Within PBEsol, Ti3Fe4Ga (P4/mmm, No. 123) is found to have a volume of 12 Å³ per atom.
NaAu4In2 (I4/mmm, No. 139) was studied in r²SCAN, where its volume equals 20 Å³ per atom.
CaPb2Te3 (Immm, No. 71) (-1% uniaxial strain along [010]) was studied in r²SCAN, where its volume equals 34 Å³ per atom.
Within r²SCAN, Ba2Cu2O3 (C2/m, No. 12) is found to have a volume of 21 Å³ per atom.
Experimentally, CoNbO4 (C2/m) has a volume of 11.76 Å³/atom (diffraction). Within r²SCAN, CoNbO4 (I41md) is found to have a volume of 10 Å³ per atom.
BiMnSe2I (C2/m) was studied in r2SCAN+rVV10, where its volume equals 27 Å³ per atom.
Y2ZrIr3 (P4/mmm) was studied in LAK, where its volume equals 20 Å³ per atom.
As measured, unstrained SrGeP2O8 (C2/c) has a volume of 12.17 Å³/atom (293 K, diffraction). β-SrGeP2O8 (-2.4% biaxial strain in the (001) plane) was studied in SevenNet-l3i5 (machine-learned potential), where its volume equals 12 Å³ per atom.
Within r2SCAN+rVV10, Rb2PaPo3 (C2/m, No. 12) is found to have a volume of 43 Å³ per atom.
MgFeV(P2O7)2 (P1, No. 1) was studied in r2SCAN+U, where its volume equals 13 Å³ per atom.
ordered PtSi0.25Ge0.75 (Pmm2, No. 25) was studied in SevenNet-l3i5 (machine-learned potential) (remark: doubtful: it relaxed to a cell whose proportions differ from the given one's by over 8%), where its volume equals 21 Å³ per atom.
In experiments on WO3 (P21/c), the volume is 13.24 Å³/atom (diffraction). Within HSE06, WO3 (Pc, No. 7) is found to have a volume of 14 Å³ per atom.
CrTa18Nb4VS16 (Pm, No. 6) was studied in r2SCAN+rVV10, where its volume equals 18 Å³ per atom.
Y3NiPt2Pb3 (P-62m, No. 189) was studied in r²SCAN, where its volume equals 22 Å³ per atom.
Within r²SCAN, alpha-HgCrO4 is found to have a volume of 14 Å³ per atom.
Within r²SCAN, ThMgIr2H6 (R-3m, No. 166) is found to have a volume of 10 Å³ per atom.